First-principles data

According to r²SCAN with HSE06 band edges, the Mo interstitial in ordered PbZr0.5Ti0.5O3 in R3m (at the chemical potential limit most favorable to the defect) (remark: further charges may be stable) has a formation energy with Fermi level in mid gap of 3.90 eV.

At the r²SCAN+rVV10 level, the (001) facet of scheelite-type calcium molybdenum oxide (5.7 Å thick film) shows a calculated band gap of 4.04 eV. As measured, bulk CaMoO4 (I41/a) has a band gap of 3.87 eV (powder, optical band gap).

At the r²SCAN+D3 level, defect chalcopyrite In2HgTe4 in I-4 shows a volume of 35.3 Å³ per atom. In the lab, it shows a volume of 33.81 Å³/atom (diffraction).

According to r²SCAN with spin–orbit coupling, ZnCaAs in C2/m (remark: The undoped crystal's own electrons and holes change the coefficient by 10 μV/K or more up to 10¹⁸ per cm³ at 600 K and up to 10¹⁹ at 900 K, and the second set's often at heavier doping and lower temperature too. Those values hang on the gap, and on giving electrons and holes the same relaxation time. r2SCAN usually makes a gap too narrow. HSE06 gives these bands a gap of 0.77 eV) has a undoped conductivity over relaxation time (third, 300 K) of 5.1e-06 ×10¹⁸ per Ω m s, a undoped conductivity over relaxation time (third, 600 K) of 0.0061 ×10¹⁸ per Ω m s and a undoped conductivity over relaxation time (third, 900 K) of 0.10 ×10¹⁸ per Ω m s.

At the r²SCAN with HSE06 band edges level, substitutional Sn on the Ge site in ordered Ge0.3125Si0.6875 in Cm (2a position (0.87, 0, 0.06), optimal growth conditions for forming this defect) shows a formation energy with Fermi level in mid gap of 0.51 eV.

At the DFT (PBEsol) level, aluminium tetraoxycarbide in Cmc21 (uniaxial [001] strain of +1%) shows a volume of 12.7 Å³ per atom. In the lab, unstrained Al4CO4 (Cmc21) shows a volume of 12.46 Å³/atom (diffraction).

According to r²SCAN+rVV10 with HSE06 band edges, substitutional Na on the Mo site in 2H-moly disulfide in P63/mmc (remark: further charges may be stable) has a transition level above valence band (0/-1) of 0.23 eV, a transition level below conduction band (0/-1) of 1.24 eV, a transition level above valence band (-1/-2) of 0.93 eV, a transition level below conduction band (-1/-2) of 0.55 eV, a transition level above valence band (-2/-3) of 1.40 eV and a transition level below conduction band (-2/-3) of 0.07 eV.

According to r²SCAN+rVV10, ULiRb2S4 in P2/m has a mean Bader charge (Rb) of 0.80 e, a mean Bader charge (Li) of 0.91 e, a mean Bader charge (U) of 2.18 e and a mean Bader charge (S) of -1.17 e.

According to r²SCAN+rVV10, a-Ta–Al–O (22.4 at.% Ta, 8.7 at.% Al and 68.9 at.% O) (remark: a learned potential made the glass) has a density of 6.46 g/cm³.

At the DFT (r2SCAN) level, ordered Sn0.4Ge0.6Se0.2Te0.8 in Imm2 shows a formation energy of -0.12 eV per atom.

According to hybrid DFT (HSE06), the (110) surface of CaNbRh2 in P4/mmm (4.4 Å film) has a work function of 3.47 eV.

According to r²SCAN+rVV10, rhenium(VI) chloride in R-3 has an elastic constant (C11) of 32.9 GPa, an elastic constant (C12) of 12.6 GPa, an elastic constant (C13) of 7.9 GPa, an elastic constant (C33) of 40.0 GPa, an elastic constant (C44) of 9.1 GPa and an elastic constant (C14) of 0.9 GPa.